Simulation summary

At the MACE-MPA-0 (machine-learned potential) level, Sc<sub>2</sub>SbSe in R-3m (-3.6% isotropic strain within the (11-20) plane) shows a volume of 22 Å³/atom.
At the DFT (PBEsol) level, Ti<sub>6</sub>PdSn<sub>2</sub> in P-62m shows a volume of 18 Å³/atom.
Measurements on unstrained BeO (P63mc) find a volume of 6.90 Å³/atom (diffraction). At the SG4 level, wurtzite BeO (-1% [1-100] uniaxial strain) shows a volume of 7 Å³/atom.
At the DFT (r2SCAN) level, SiGe in Fmmm (pressure: 2 GPa) shows a volume of 22 Å³/atom.
At the DFT (r2SCAN) level, Pd<sub>3</sub>S<sub>4</sub> in Fd-3m shows a volume of 18 Å³/atom.
At the r2SCAN+rVV10 level, Ca<sub>5</sub>Sn<sub>3</sub>S<sub>11</sub> in P-1 shows a volume of 25 Å³/atom.
According to vdW-DF3-opt1, MgLi<sub>2</sub>SbS<sub>4</sub> in I-42m has a volume of 22 Å³/atom.
At the DFT (r2SCAN) level, Sc3Ir2Hg3 in P-62m shows a volume of 19 Å³/atom.